PET-OMAD-S (machine-learned potential) predicts that MgZnO2 (Cm) has a mean linear expansion coefficient α at 300 K of 3.401 ppm/K, a Grüneisen γ(300 K) of 0.484, a C_P(T = 300 K) of 77.44 J/(mol K) and a 298.15 K entropy of 77.00 J/(mol K).
PET-OMAD-S (machine-learned potential) predicts that Nb (Im-3m) (at 4 GPa) has a mean linear expansion coefficient α at 300 K of 8.345 ppm/K, a Grüneisen γ(300 K) of 1.734, a C_P(T = 300 K) of 24.23 J/(mol K) and a 298.15 K entropy of 36.28 J/(mol K). In experiments on Nb (Im-3m) at ambient pressure, the Grüneisen parameter is 1.58 and the heat capacity is 24.5 J/(mol K) (298 K). In experiments on Nb (bcc, Im-3m) at ambient pressure, the linear thermal expansion coefficient is 7.1 10⁻⁶/K (291 to 373 K, 99.92% pure) and the standard entropy is 36.5 J/(mol K) (298 K, marked uncertain).
PET-OMAD-S (machine-learned potential) predicts that In4Sb3P (P-43m) has a mean linear expansion coefficient α at 300 K of 5.853 ppm/K, a Grüneisen γ(300 K) of 0.667, a C_P(T = 300 K) of 191.60 J/(mol K) and a 298.15 K entropy of 334.64 J/(mol K).
DFT-PBE predicts that B2 MgAg (Pm-3m) has a mean linear expansion coefficient α at 300 K of 22.51 ppm/K, a Grüneisen γ(300 K) of 2.013, a C_P(T = 300 K) of 49.92 J/(mol K) and a 298.15 K entropy of 78.52 J/(mol K). Experiment gives it a linear thermal expansion coefficient of 21 10⁻⁶/K (293 K) and a heat capacity of 48.8 J/(mol K) (290 to 373 K, mean over 17-100 C).
DFT-PBEsol predicts that Lu2ZrB6 (R-3m) has a mean linear expansion coefficient α at 300 K of 5.537 ppm/K, a Grüneisen γ(300 K) of 1.287, a C_P(T = 300 K) of 154.98 J/(mol K) and a 298.15 K entropy of 133.83 J/(mol K).
DFT (LDA) predicts that tetragonal CdHgSe2 (P-4m2) has a mean linear expansion coefficient α at 300 K of 1.960 ppm/K, a Grüneisen γ(300 K) of 0.236, a C_P(T = 300 K) of 96.44 J/(mol K) and a 298.15 K entropy of 182.20 J/(mol K).
PET-OMAD-S (machine-learned potential) predicts that face-centered cubic Rh has a mean linear expansion coefficient α at 300 K of 8.266 ppm/K, a Grüneisen γ(300 K) of 2.366, a C_P(T = 300 K) of 23.80 J/(mol K) and a 298.15 K entropy of 29.80 J/(mol K). Experiment gives Rh (Fm-3m) a linear thermal expansion coefficient of 8.3 10⁻⁶/K (fcc, 293 to 373 K), a Grüneisen parameter of 2.29 (298 K), a heat capacity of 25.5 J/(mol K) (293 K, listed as c_v) and a standard entropy of 7.53 cal/(mol K) (fcc).
PET-OMAD-S (machine-learned potential) gives CsCl-type RuGa a mean linear expansion coefficient α at 300 K of 10.53 ppm/K, a Grüneisen γ(300 K) of 2.227, a C_P(T = 300 K) of 48.04 J/(mol K) and a 298.15 K entropy of 65.08 J/(mol K).
PET-OMAD-S (machine-learned potential) predicts that cubic AlB3P4 (P-43m) has a mean linear expansion coefficient α at 300 K of 3.559 ppm/K, a Grüneisen γ(300 K) of 0.680, a C_P(T = 300 K) of 137.60 J/(mol K) and a 298.15 K entropy of 110.72 J/(mol K).
PET-OMAD-S (machine-learned potential) predicts that LiAgIn2Te4 (I-4) has a mean linear expansion coefficient α at 300 K of 12.38 ppm/K, a Grüneisen γ(300 K) of 1.008, a C_P(T = 300 K) of 192.96 J/(mol K) and a 298.15 K entropy of 349.12 J/(mol K).
DFT-PBEsol predicts that hexagonal TiB2 has a mean linear expansion coefficient α at 300 K of 4.628 ppm/K, a Grüneisen γ(300 K) of 1.274, a C_P(T = 300 K) of 43.68 J/(mol K) and a 298.15 K entropy of 26.922 J/(mol K). In the lab, it shows a linear thermal expansion coefficient of 7.8 10⁻⁶/K, a heat capacity of 44.15 J/(mol K) (298.15 K) and a standard entropy of 28.45 J/(mol K) (298 K).
DFT-PBEsol predicts that tetragonal Nb2Fe2SbAs (P-4m2) has a mean linear expansion coefficient α at 300 K of 6.577 ppm/K, a Grüneisen γ(300 K) of 1.627, a C_P(T = 300 K) of 137.28 J/(mol K) and a 298.15 K entropy of 159.66 J/(mol K).
DFT-PBE gives RbKF2 (P4/mmm) a mean linear expansion coefficient α at 300 K of 38.43 ppm/K, a Grüneisen γ(300 K) of 1.710, a C_P(T = 300 K) of 101.68 J/(mol K) and a 298.15 K entropy of 155.40 J/(mol K).
PET-OMAD-S (machine-learned potential) predicts that cubic ZrOs (Pm-3m) has a mean linear expansion coefficient α at 300 K of 6.394 ppm/K, a Grüneisen γ(300 K) of 1.722, a C_P(T = 300 K) of 47.72 J/(mol K) and a 298.15 K entropy of 66.44 J/(mol K).
DFT-PBEsol predicts that rock-salt LaP (pressure: 4 GPa) has a mean linear expansion coefficient α at 300 K of 6.904 ppm/K, a Grüneisen γ(300 K) of 1.261, a C_P(T = 300 K) of 47.26 J/(mol K) and a 298.15 K entropy of 64.22 J/(mol K). As measured, LaP (Fm-3m) at ambient pressure has a heat capacity of 44.36 J/(mol K) (single crystal, 300 K, relaxation calorimetry).
DFT-PBEsol gives zinc-blende CdSe a mean linear expansion coefficient α at 300 K of 3.612 ppm/K, a Grüneisen γ(300 K) of 0.403, a C_P(T = 300 K) of 48.18 J/(mol K) and a 298.15 K entropy of 86.26 J/(mol K). In experiments on CdSe (P63mc), the linear thermal expansion coefficient is 3.8 10⁻⁶/K (300 K) and the heat capacity is 49.58 J/(mol K) (single crystal, 300 K). In experiments on CdSe (α, P63mc), the standard entropy is 85 J/(mol K) (298.15 K, second law evaluation, transpiration vapour pressure).
DFT-PBEsol predicts that L12 ScAl3 has a mean linear expansion coefficient α at 300 K of 12.46 ppm/K, a Grüneisen γ(300 K) of 1.562, a C_P(T = 300 K) of 91.16 J/(mol K) and a 298.15 K entropy of 93.52 J/(mol K). In the lab, ScAl3 (Pm-3m) shows a linear thermal expansion coefficient of 16 10⁻⁶/K (polycrystal, 298 to 1173 K, push-rod dilatometry).
PET-OMAD-S (machine-learned potential) gives cubic Zr3TaC4 (Pm-3m) a mean linear expansion coefficient α at 300 K of 6.522 ppm/K, a Grüneisen γ(300 K) of 1.810, a C_P(T = 300 K) of 150.88 J/(mol K) and a 298.15 K entropy of 140.08 J/(mol K).
PET-OMAD-S (machine-learned potential) predicts that NaLi3S2 (Pn-3m) has a mean linear expansion coefficient α at 300 K of 22.69 ppm/K, a Grüneisen γ(300 K) of 1.227, a C_P(T = 300 K) of 136.26 J/(mol K) and a 298.15 K entropy of 151.08 J/(mol K).
PET-OMAD-S (machine-learned potential) gives cubic Na4ICl3 (Pm-3m) a mean linear expansion coefficient α at 300 K of 45.64 ppm/K, a Grüneisen γ(300 K) of 1.866, a C_P(T = 300 K) of 208.40 J/(mol K) and a 298.15 K entropy of 339.20 J/(mol K).
PET-OMAD-S (machine-learned potential) predicts that diamond-cubic Ge (Fd-3m) (pressure: 1.5 GPa) has a mean linear expansion coefficient α at 300 K of 4.910 ppm/K, a Grüneisen γ(300 K) of 0.610, a C_P(T = 300 K) of 23.14 J/(mol K) and a 298.15 K entropy of 32.51 J/(mol K). In the lab, Ge (Fd-3m) at ambient pressure shows a Grüneisen parameter of 0.7 (single crystal, from expansion and compressibility). In the lab, Ge (diamond, Fd-3m) at ambient pressure shows a linear thermal expansion coefficient of 5.9 10⁻⁶/K (300 K), a heat capacity of 23.2 J/(mol K) (300 K) and a standard entropy of 31.08 J/(mol K) (298 K).
PET-OMAD-S (machine-learned potential) gives rhombohedral RuAl (R-3m) a mean linear expansion coefficient α at 300 K of 8.242 ppm/K, a Grüneisen γ(300 K) of 1.806, a C_P(T = 300 K) of 44.98 J/(mol K) and a 298.15 K entropy of 51.48 J/(mol K).
DFT-PBEsol predicts that tetragonal Ga2PN (P-4m2) has a mean linear expansion coefficient α at 300 K of 5.678 ppm/K, a Grüneisen γ(300 K) of 0.910, a C_P(T = 300 K) of 82.40 J/(mol K) and a 298.15 K entropy of 89.56 J/(mol K).
DFT-PBEsol predicts that cubic SrF2 (remark: doubtful) has a mean linear expansion coefficient α at 300 K of 18.36 ppm/K, a Grüneisen γ(300 K) of 1.699 and a C_P(T = 300 K) of 69.96 J/(mol K). In experiments on SrF2 (Fm-3m), the linear thermal expansion coefficient is 19 10⁻⁶/K (300 K), the Grüneisen parameter is 1.604 (fluorite, 300 K) and the heat capacity is 69.9 J/(mol K) (polycrystal, cast).
DFT-PBE gives cubic NaI (Fm-3m) a mean linear expansion coefficient α at 300 K of 46.47 ppm/K, a Grüneisen γ(300 K) of 1.807, a C_P(T = 300 K) of 52.82 J/(mol K) and a 298.15 K entropy of 101.18 J/(mol K). Measurements on NaI (Fm-3m) find a linear thermal expansion coefficient of 48 10⁻⁶/K (NaCl type), a Grüneisen parameter of 1.59 (298.15 K, thermodynamic), a heat capacity of 52.1 J/(mol K) (298.15 K, evaluated compilation) and a standard entropy of 98.53 J/(mol K) (298 K).
PET-OMAD-S (machine-learned potential) predicts that D022 TaAl3 (I4/mmm) has a mean linear expansion coefficient α at 300 K of 13.53 ppm/K, a Grüneisen γ(300 K) of 2.144, a C_P(T = 300 K) of 90.88 J/(mol K) and a 298.15 K entropy of 100.48 J/(mol K). Experimentally, it has a linear thermal expansion coefficient of 11.7 10⁻⁶/K.
PET-OMAD-S (machine-learned potential) predicts that NaCl-type TiB has a mean linear expansion coefficient α at 300 K of 6.656 ppm/K, a Grüneisen γ(300 K) of 1.244, a C_P(T = 300 K) of 37.34 J/(mol K) and a 298.15 K entropy of 31.54 J/(mol K). In experiments on TiB (Pnma), the linear thermal expansion coefficient is 8.6 10⁻⁶/K and the standard entropy is 24.24 J/(mol K) (298 K).
PET-OMAD-S (machine-learned potential) gives cubic Ta3Nb (Fm-3m) a mean linear expansion coefficient α at 300 K of 8.090 ppm/K, a Grüneisen γ(300 K) of 1.794, a C_P(T = 300 K) of 98.24 J/(mol K) and a 298.15 K entropy of 168.16 J/(mol K).
PET-OMAD-S (machine-learned potential) predicts that Ga-I has a mean linear expansion coefficient α at 300 K of 20.82 ppm/K, a Grüneisen γ(300 K) of 1.692, a C_P(T = 300 K) of 24.84 J/(mol K) and a 298.15 K entropy of 41.70 J/(mol K). Experimentally, it has a linear thermal expansion coefficient of 18.3 10⁻⁶/K (273 to 373 K, mean linear), a Grüneisen parameter of 1.5 (orthorhombic, 293 K, approximate), a heat capacity of 25.9 J/(mol K) (I) and a standard entropy of 40.88 J/(mol K) (α, orthorhombic, 298 K).
PET-OMAD-S (machine-learned potential) gives cubic K4H3F (Pm-3m) (remark: doubtful) a mean linear expansion coefficient α at 300 K of 48.85 ppm/K, a Grüneisen γ(300 K) of 1.551, a C_P(T = 300 K) of 168.48 J/(mol K) and a 298.15 K entropy of 228.96 J/(mol K).
DFT-PBEsol gives fcc Ag a mean linear expansion coefficient α at 300 K of 16.82 ppm/K, a Grüneisen γ(300 K) of 2.449, a C_P(T = 300 K) of 25.34 J/(mol K) and a 298.15 K entropy of 41.30 J/(mol K). In the lab, it shows a linear thermal expansion coefficient of 19.6 10⁻⁶/K (cold worked), a Grüneisen parameter of 2.4 (fcc, 298 K, from expansion, compressibility and heat capacity), a heat capacity of 25.2 J/(mol K) (fcc, 293 K) and a standard entropy of 43 J/(mol K) (cubic, 298 K).
DFT-PBEsol gives ScTiN2 (P4/mmm) a mean linear expansion coefficient α at 300 K of 7.458 ppm/K, a Grüneisen γ(300 K) of 1.863, a C_P(T = 300 K) of 75.24 J/(mol K) and a 298.15 K entropy of 58.32 J/(mol K).